With WC, we obtain for GePt3Si2Ti3 (space group Imm2, No. 44) (remark: doubtful: it includes the strain energy of another functional's geometry) an E_f of -0.94 eV atom⁻¹.

Calculations on Bi2K3LaO6 (space group P-3m1, No. 164) with r²SCAN yield an E_f of -1.97 eV atom⁻¹.

With r²SCAN, we obtain for BaCd2FeH8 (space group P-3m1, No. 164) an E_f of -0.17 eV atom⁻¹.

With r²SCAN, we obtain for ordered Ba0.5Sr0.5CrO4 (space group R-3, No. 148) an E_f of -2.52 eV atom⁻¹.

Calculations on Hf5N6Y (space group C2/m, No. 12) with PET-OMat-S (machine-learned potential) yield an E_f of -1.81 eV atom⁻¹.

With r²SCAN, we obtain for As2GeRh3Sc3 (space group P-62m, No. 189) an E_f of -1.22 eV atom⁻¹.

With r²SCAN, we obtain for Al5CaCu6 (space group Fddd, No. 70) an E_f of -0.34 eV atom⁻¹.

Calculations on F4Fr (space group P21/c, No. 14) with r²SCAN yield an E_f of -1.22 eV atom⁻¹.

Calculations on Cl2HgIK (space group P21/m, No. 11) with r²SCAN+rVV10 yield an E_f of -1.23 eV atom⁻¹.

Calculations on B2Hf5Ti2 (space group P21, No. 4) with r²SCAN yield an E_f of -0.32 eV atom⁻¹.

With r²SCAN, we obtain for BiGaO3 (space group Pcca) an E_f of -1.67 eV atom⁻¹.

Calculations on CaLaGaPb (space group Amm2) with r²SCAN+SOC (remark: doubtful: it includes the strain energy of another functional's geometry) yield an E_f of -0.69 eV atom⁻¹.

Calculations on Ca2YMg3 (space group P4/mmm) with r²SCAN yield an E_f of -0.09 eV atom⁻¹.

Calculations on S2SeTi2 (space group C2/c, No. 15) with HSE06+D3 yield an E_f of -1.52 eV atom⁻¹.

Calculations on β-sodium disulfide (space group P63/mmc, No. 194) with GGA-PBEsol yield an E_f of -0.84 eV atom⁻¹. Measurements on it find a formation enthalpy of -398 kJ/mol for Na2S2, or -1.03 eV/atom (powder, 298.15 K, experimental value quoted from the National Bureau of Standards tables).

With HSE06, we obtain for elpasolite CLLC an E_f of -2.29 eV atom⁻¹.

With r²SCAN, we obtain for bilayer ruthenate Ca3Ru2O7 an E_f of -2.26 eV atom⁻¹.

With r²SCAN+U, we obtain for FeLi4NbO12W2 (space group P1, No. 1) an E_f of -2.38 eV atom⁻¹.

Calculations on Cr3GaN (space group P-4m2, No. 115) with r²SCAN yield an E_f of -0.35 eV atom⁻¹.

Calculations on Hf2GeN4 (space group R-3) with r²SCAN yield an E_f of -1.17 eV atom⁻¹.

Calculations on YZnGa (space group P63/mmc) with r²SCAN yield an E_f of -0.65 eV atom⁻¹.

Calculations on AuCaZn4 (space group Cmcm, No. 63) with r²SCAN yield an E_f of -0.27 eV atom⁻¹.

Calculations on BrCl14P3 (space group I4/m, No. 87) with r²SCAN+rVV10 (remark: doubtful: it includes the strain energy of another functional's geometry) yield an E_f of -0.80 eV atom⁻¹.

With r²SCAN+rVV10, we obtain for Cl10Pd3Tl4 (space group I-42d, No. 122) an E_f of -0.98 eV atom⁻¹.